Computed values

| Compound | Symmetry | System | Functional | Remark | Result | experiment |
|---|---|---|---|---|---|---|
| scandium aluminum nitride (Sc3AlN4) | Pm-3m, #221 | - | HSE | - | calculated direct band gap 1.432 eV | - |
| barium scandium phosphide (BaSc2P2) | I4/mmm, #139 | - | r2SCAN+rVV10 | - | colour parameter L* 60; CIE 1976 a* coordinate -1; b* -5; chroma (C*ab) 5 | - |
| PtSiSb | Pbca | - | HSE06 with spin–orbit coupling | - | undoped conductivity σ along lattice vector c divided by scattering time τ at 300 K 0.0012 ×10¹⁸ per Ω m s; undoped conductivity σ along lattice vector c divided by scattering time τ at 600 K 0.14 ×10¹⁸ per Ω m s; undoped conductivity σ along lattice vector c divided by scattering time τ at 900 K 0.92 ×10¹⁸ per Ω m s | - |
| La2Au3Zn2 | Cmcm | - | r²SCAN | - | bare intraband plasma frequency ħω_p 3.31 eV; minimum unscreened plasma energy over polarizations 2.19 eV; lowest plasmon energy 12.26 eV; plasmonic quality factor −ε1/ε2 at 633 nm 0.49; solar absorptance of an opaque sample 35 %; T_lum (film thickness 10 nm) 32 % | - |
| calcium iridium oxide (CaIr2O6) | Pnma, #62 | - | r²SCAN | - | shear modulus μ 81.6 GPa; Young's modulus 209 GPa; transverse contraction ratio 0.28; ρ_calc 8.23 g/cm3; bulk modulus (K) 157 GPa; universal elastic anisotropy index 0.85 | - |
| barium mercury beryllium fluoride (BaHgBe2F8) | C2/m, #12 | - | HSE | - | calculated bandgap energy 5.64 eV | - |
| cobalt gallium boride (Co5GaB2) | Immm, #71 | - | r²SCAN | doubtful: it relaxed to a cell whose proportions differ from the given one's by over 8% | N(E) within ~0.4 eV of EF 0.536 states/eV per atom; degree of spin polarisation around EF -44.70 %; Voigt–Reuss–Hill shear modulus 97.56 GPa; isotropic Young's modulus in the Voigt–Reuss–Hill (VRH) scheme 253.0 GPa; largest on-site spin moment 1.839 Bohr magnetons; isotropic Poisson ratio (VRH) 0.297 | - |
| francium rubidium mercury fluoride (Fr4RbHg3F12) | Im-3m, #229 | - | r²SCAN | - | total ms (with SOC) 0.96 μB per formula unit | - |
| InGaAsP | P-4m2, #115 | uniaxially strained by -0.75% along [001] | r²SCAN | - | minimum optical phonon frequency ω_min at the Γ point (imaginary modes negative) 52.32 cm-1 | - |
| Ge3Cl8 | F-43c | at 6 GPa | HSE06+D3(BJ) | - | average electron effective mass 1.46 m₀ | - |
| Th2S3-type Ti2O3 | Pnma | - | r2SCAN+U | - | E above hull 63 meV/atom; ρ_calc 5.17 g/cm3 | Ti2O3 (trigonal, R-3c): density = 4.6 g/cm³ |
| Rh2O3(II)-type aluminum(III) oxide | - | lithium interstitial defect, under the most favorable growth conditions for the defect | r2SCAN with HSE06 band edges | further charges may be stable | formation energy with the Fermi level at midgap 4.60 eV | - |
| beryllonite (sodium beryllium phosphate) | - | - | r2SCAN+D3 | - | cell volume per atom 10.5 Å^3/atom | volume = 10.74 Å³/atom (diffraction) |
| lanthanum gallium silicide (La2Ga3Si) | Pmm2, #25 | - | r²SCAN | metallic, and in good metals electrons carry most of the heat | bulk/shear modulus ratio 1.27; longitudinal sound velocity 5.13 km s⁻¹; vt 3.18 km s⁻¹; average acoustic velocity 3.51 km s⁻¹; ΘD 366 K; lower limit of lattice thermal conductivity 0.79 W m⁻¹ K⁻¹ | - |
| a-Se0.57As0.36In0.07 | - | - | r2SCAN+rVV10 | a learned potential made the glass | volumetric mass density 4.634 g/cm3; Young's modulus 17.863 GPa; mean coordination number (MCN) 2.620; bond length averaged over all bonds 2.484 angstrom; formation energy relative to the pure elements -0.122 eV per atom | - |
| CsAgB2Br8 | P-3, #147 | - | r2SCAN+rVV10 | - | E above hull 10 meV/atom; cohesive energy 3.18 eV per atom; ρ_calc 4.47 g/cm3 | - |
| ZrSnBi | P4/nmm | - | r2SCAN+rVV10 | - | smallest tin–tin separation d_min 2.89 angstrom; minimum zirconium–bismuth bond distance d_min 3.08 angstrom | - |
| Fe-Rh compound Fe2Rh | P-3m1, #164 | - | r²SCAN | - | magnetization M 2.34 Bohr magnetons per atom | - |
| CuPS | Pnma | - | HSE | - | cell volume per atom 17.6 Å^3/atom | - |
| MgZn2Br6·6H2O | Immm | - | r2SCAN+rVV10 | - | band gap pressure coefficient 20.2 meV/GPa; calculated bandgap volume deformation potential αV -0.37 eV; calculated change in the smallest direct energy gap per unit volumetric strain -0.37 eV; bulk modulus (K) 18.5 GPa | - |
| silver antimonide (Ag3Sb2) | Ibam, #72 | - | r²SCAN | - | cell volume per atom 22.6 Å^3/atom | - |
| LiCuP2O6 | C2/c, #15 | - | r²SCAN | - | calculated min. direct gap 2.72 eV | - |
| Mg2NiWO6 | R3 | - | HSE06, on the structure from r2SCAN+U+rVV10, of the electrons alone, at long wavelengths | - | refractive index n 2.068; birefringence 0.011 | - |
| amorphous silicon boron oxynitride (B/(Si+B) = 0.39, N/(N+O) = 0.23) | - | - | r2SCAN+rVV10 | a learned potential made the glass | longitudinal sound velocity 6.53 km s⁻¹; transverse elastic wave velocity 3.65 km s⁻¹ | - |
| rhodium iridium boride (Rh5IrB4) | C2/m, #12 | - | r²SCAN | - | ε″ (interband, 0.5 eV) 80; ε″ (interband, 0.75 eV) 42; ε″ (interband, 1 eV) 25; ε″ (interband, 1.25 eV) 23; ε″ (interband, 1.5 eV) 23; ε″ (interband, 2 eV) 16 | - |
| bismuth tellurium iodide | P3m1, #156 | - | r2SCAN+rVV10 and r2SCAN | signs depend on the cell's orientation | piezoelectric charge constant (d15) 23.1 pC/N; piezoelectric charge constant (d22) -11.0 pC/N; piezoelectric charge constant (d31) -1.0 pC/N; piezoelectric charge constant (d33) -9.2 pC/N | - |
| rock-salt NaCl | Fm-3m | (110) surface, ending in half a plane of NaCl over NaCl, from the bulk band edges | HSE | - | valence band maximum below the vacuum level 7.59 eV | NaCl (Fm-3m): surface ionisation energy = 8.54 eV (photoelectric threshold) |
| lanthanum vanadium selenide (LaVSe3) | Pnma, #62 | - | r²SCAN | - | cell volume per atom 22.8 Å^3/atom | - |
| beta-RbNdMo2O8 | - | magnesium incorporated on the neodymium sublattice | r2SCAN with HSE06 band edges | 4f levels left out | acceptor ionization energy (0/-) 1.57 eV; trap depth Ec − Et (0/-) 3.56 eV | - |
| zinc beryllium telluride (Zn3BeTe4) | I-42m, #121 | - | r2SCAN+rVV10 | - | cell volume per atom 26.6 Å^3/atom | - |
| calcium cobalt iron nitride (Ca2CoFe2N3) | Fddd, #70 | - | r²SCAN | - | E_f -0.56 eV per atom | - |
| Ti3C2O(010) surface | C2/m, #12 | 4.5-Å-thick slab | PBEsol+DMFT | - | largest screened d-shell local moment in the paramagnetic phase 0.098 Bohr magnetons; largest instantaneous d-electron local moment 1.532 Bohr magnetons; mass enhancement m*/m 1.152 | - |